When non-crystalline Si–Ba–B–O–N (23 at.% Si, 14 at.% Ba, 4.1 at.% B, 44.1 at.% O and 14.7 at.% N) is calculated with r2SCAN+rVV10 (remark: a learned potential made the glass), the longitudinal sound velocity v_l is 4.67 km/s and the transverse sound velocity v_t is 2.52 km/s.

When amorphous Si76B24 oxynitride with 62% N is calculated with r2SCAN+rVV10 (remark: a learned potential made the glass), the longitudinal sound velocity v_l is 8.30 km/s and the transverse sound velocity v_t is 4.86 km/s.

As measured, ZnS (F-43m) has a longitudinal speed of sound of 5.4 km/s (from the elastic moduli and density), a transverse speed of sound of 2.776 km/s (295 K, Voigt-Reuss-Hill average of measured elastic constants) and a Debye temperature of 339 K (calorimetric, low-temperature heat capacity). We ran optB88-vdW on zinc-blende ZnS and found that its longitudinal velocity of sound is 5.34 km/s, its v_T is 2.84 km/s and its T_D is 343 K.

Experimentally, Fe2As (P4/nmm) has a Debye temperature of 296 K (polycrystal, calorimetric, low-temperature specific heat). When Fe2As in P4/nmm is calculated with r2SCAN+D3, the longitudinal velocity of sound is 4.51 km/s, the v_T is 2.06 km/s and the T_D is 284 K.

In the lab, ZnGeAs2 (I-42d) shows a transverse speed of sound of 2.73 km/s and a Debye temperature of 263 K (from elastic constants). When chalcopyrite ZnGeAs₂ is calculated with rev-vdW-DF2, the longitudinal velocity of sound is 4.64 km/s, the v_T is 2.69 km/s and the T_D is 310 K.

Experiment gives LuPtBi (F-43m) a Debye temperature of 190 K (cubic half-Heusler, calorimetric, specific heat). When half-Heusler LuPtBi is calculated with r2SCAN+D3, the longitudinal velocity of sound is 3.59 km/s, the v_T is 1.90 km/s and the T_D is 220 K.